First-principles data

LiSb3O4Cl2 (Amm2) | r2SCAN+D4 | calculated band gap: 2.4 eV
Y0.5Bi0.5ScO3/PbSnO3 on PbSnO3(001) | a dielectric-dependent hybrid + spin-orbit coupling | hole barrier from the first layer into the second: 0.0616 eV | calculated first layer's gap: 4.11 eV | calculated second layer's gap: 3.00 eV
triclinic Cu<sub>3</sub>P<sub>2</sub>O<sub>8</sub> (P-1, No. 2) | r²SCAN (remark: without LO-TO splitting) | highest zone-center phonon frequency: 1097 cm-1
Hg4STe3 (P-43m) | GGA-PBEsol | longitudinal speed of sound in a polycrystal: 2.775 km/s | transverse speed of sound in a polycrystal: 1.206 km/s | elastic Debye temperature: 127.5 K
HfCo4In (F-43m) | r²SCAN | nearest neighbours (Co–Co): 2.42 Å | nearest neighbours (Hf–Co): 2.86 Å | nearest neighbours (Co–In): 2.87 Å
cubic BeO (Pm-3n, No. 223), 15 GPa | PBE0 | calculated band gap: 8.1 eV; vs observed: BeO (wurtzite, P63mc) at ambient pressure: band gap = 10.6 eV
orthorhombic CdCuKS<sub>2</sub> (Cmme, No. 67) | r²SCAN | calculated band gap: 2.3 eV
HfTe<sub>2</sub>(0001) (P-3m1)/Al<sub>2</sub>O<sub>3</sub>(100) (C2/m) stack | r2SCAN+rVV10 (remark: this method failed a lab check: work of separation) | work of separation: 0.29 J/m²
trigonal TlMgAsCl<sub>6</sub> (P312, No. 149) | r²SCAN | lowest optical phonon at the zone centre (negative if imaginary): 41.01 cm⁻¹
trigonal Zr<sub>3</sub>As<sub>2</sub>P (P-3m1, No. 164) | r²SCAN | states at the Fermi level per eV per atom of its element (Zr 4d): 0.80 | states at the Fermi level per eV per atom of its element (As 4s): 0.010 | states at the Fermi level per eV per atom of its element (As 4p): 0.13 | states at the Fermi level per eV per atom of its element (P 3p): 0.10
triclinic Ti<sub>5</sub>Cu<sub>2</sub>S<sub>10</sub> (P-1, No. 2) | r²SCAN | formation energy: -1.3 eV/atom
monoclinic CeBaCl<sub>5</sub> (C2/c, No. 15) | r2SCAN+U shifted to the HSE06 gap | onset of direct absorption at 1 per μm: 6.06 eV | calculated onset above band gap: 1.45 eV | onset of direct absorption at 10 per μm: 7.20 eV | direct absorption at 589 nm: 0.00 per μm | efficiency of an ideal solar cell 0.5 μm thick by direct absorption: 0.0 %
monoclinic WPrBa<sub>2</sub>O<sub>6</sub> (C2/m, No. 12) | HSE (remark: 4f moments left out) | sizes of the largest moments within atomic spheres (W): 0.40 μB
orthorhombic Mg<sub>6</sub>Ge<sub>2</sub>Si (Immm, No. 71), electrons in the conduction band | r2SCAN + spin-orbit coupling (remark: The undoped crystal's own electrons and holes change the coefficient by 10 μV/K or more up to 10¹⁹ per cm³ at 600 K and up to 10¹⁹ at 900 K, and the second set's often at heavier doping and lower temperature too. Those values hang on the gap, and on giving electrons and holes the same relaxation time. r2SCAN usually makes a gap too narrow. HSE06 gives these bands a gap of 0.47 eV) | highest power factor over relaxation time (300 K): 7.5 ×10¹⁰ W/(m K² s) | highest power factor over relaxation time (600 K): 31 ×10¹⁰ W/(m K² s) | highest power factor over relaxation time (900 K): 68 ×10¹⁰ W/(m K² s)
monoclinic B<sub>2</sub>S<sub>2</sub>O<sub>9</sub> (C2, No. 5) | LDA | calculated smallest direct gap: 7.361 eV
monoclinic MnAsO<sub>4</sub>·H<sub>2</sub>O (C2/c, No. 15) | HSE | calculated band gap: 3.8 eV